{"compound": "B2 RuTi", "space_group": "Pm-3m", "method": "PBE", "volume [Å³/atom]": 14.6, "experimental value": "volume = 14.42 Å³/atom (diffraction)"}